At the r2SCAN+rVV10 level, Mg4TeSe3 (I-42m) shows an atomic volume of 27.7 Å³ per atom.

At the r²SCAN level, Mn3Fe (I4/mmm) shows an atomic volume of 13.3 Å³ per atom.

At the r²SCAN level, Ge5SiC4 (Imm2) (at 6 GPa) shows an atomic volume of 13.3 Å³ per atom.

According to MACE-MPA-0 (machine-learned potential), KNCO (R3m) has an atomic volume of 20.3 Å³ per atom.

According to PET-OMat-S (machine-learned potential), Al2O3 (Pbca) has an atomic volume of 8.7 Å³ per atom. In experiments on Al2O3 (R-3c), the volume is 8.49 Å³/atom (diffraction).

According to optB88-vdW, In2GaSbAs2 (Imm2) has an atomic volume of 30.1 Å³ per atom.

At the r²SCAN level, V4AlGeC2 (P-6m2) shows an atomic volume of 11.8 Å³ per atom.

According to r²SCAN, Fe2GaB2 (I41/amd) has an atomic volume of 9.1 Å³ per atom.

According to r2SCAN+rVV10, TbLu3Br6 (P2/m) has an atomic volume of 33.1 Å³ per atom.

According to r2SCAN+rVV10, KLaGeSe4 (P2_1) has an atomic volume of 29.4 Å³ per atom.

According to r²SCAN, Ba2ScIrO6 (Fm-3m) has an atomic volume of 13.5 Å³ per atom.

According to HSE, Ti3Au2In (P4/mmm) (at 8 GPa) (remark: doubtful) has an atomic volume of 16.7 Å³ per atom.

According to r²SCAN, TaZn3 (Pm-3m) has an atomic volume of 14.7 Å³ per atom.

At the AM05 level, magnesium orthogermanate (I-42m) shows an atomic volume of 13.7 Å³ per atom. Experimentally, Mg2GeO4 (Fd-3m) has a volume of 10.01 Å³/atom (diffraction).

According to r²SCAN, Ir4AgCu (Amm2) has an atomic volume of 14.3 Å³ per atom.

According to revPBE, spinel manganese thiochromite (Fd-3m) has an atomic volume of 18.8 Å³ per atom. When it is measured, the volume is 18.45 Å³/atom (diffraction).